How well do first-principles methods describe H-phase Ti2AlC?

### Band gap
| source | value | notes |
|---|---|---|
| expt. | 0 eV | MAX phase, a metal, no gap |
| LDA (VWN) | 0.00 eV | calculated |
| LDA | 0.00 eV | calculated |
| HSE03 | 0.00 eV | calculated |
| BEEF-vdW | 0.00 eV | calculated |
| AM05 | 0.00 eV | calculated |
| vdW-DF-cx | 0.00 eV | calculated |
| GGA-PBEsol | 0.00 eV | calculated |
| r2SCAN+rVV10 | 0.00 eV | calculated |
| optB88-vdW | 0.00 eV | calculated |
| GGA-PBE | 0.00 eV | calculated |
| WC | 0.00 eV | calculated |
| HSE | 0.00 eV | calculated |
| r²SCAN | 0.00 eV | calculated |
| BLYP | 0.00 eV | calculated |

### Heat capacity at 300 K
| source | value | notes |
|---|---|---|
| expt. | 78 J/(mol K) | heat capacity, ceramic, 298 K |
| r²SCAN | 79.6 J/(K mol Ti2AlC) | calculated |
| PBEsol, quasi-harmonic to first order, at constant pressure, with the electrons' part, if any | 79.2 J/(K mol Ti2AlC) | calculated |
| a learned potential, quasi-harmonic to first order, at constant pressure, on a structure that the potential relaxed and DFT didn't | 78.4 J/(K mol Ti2AlC) | calculated |

### Debye temperature
| source | value | notes |
|---|---|---|
| expt. | 619 K | polycrystal, calorimetric, low-temperature heat capacity |
| AM05 | 746 K | calculated |
| LDA | 750 K | calculated |
| r2SCAN+D4 | 760 K | calculated |
| PBE0 | 756 K | calculated |
| r2SCAN+D3 | 766 K | calculated |
| PBE+D3 | 752 K | calculated |
| RPBE | 715 K | calculated |
| r2SCANh | 767 K | calculated |
| GGA-PBEsol | 742 K | calculated |
| GGA-PBE | 725 K | calculated |
| OFR2 | 747 K | calculated |
| rVV10 | 725 K | calculated |
| HSEsol | 785 K | calculated |
| r²SCAN | 754 K | calculated |

### Lattice thermal conductivity at 300 K
| source | value | notes |
|---|---|---|
| expt. | 26 W/(m K) | thermal conductivity, 300 K, lattice part |
| r²SCAN | 30 W/(m K) | calculated |

### Bulk modulus
| source | value | notes |
|---|---|---|
| expt. | 144 GPa | MAX phase |
| expt. | 139.6 GPa | polycrystal, 298 K, resonant ultrasound spectroscopy |
| optB88-vdW | 138 GPa | calculated |
| MS2 | 148 GPa | calculated |
| PBE0 | 153 GPa | calculated |
| GGA-PBEsol | 146 GPa | calculated |
| r²SCAN | 147 GPa | calculated |
| rev-vdW-DF2 | 141 GPa | calculated |
| HSE | 152 GPa | calculated |
| optB86b-vdW | 142 GPa | calculated |
| GGA-PBE | 137 GPa | calculated |
| LDA | 153 GPa | calculated |
| r2SCAN+D4 | 149 GPa | calculated |
| vdW-DF3-opt2 | 142 GPa | calculated |
| vdW-DF2 | 123 GPa | calculated |
| revTPSS | 146 GPa | calculated |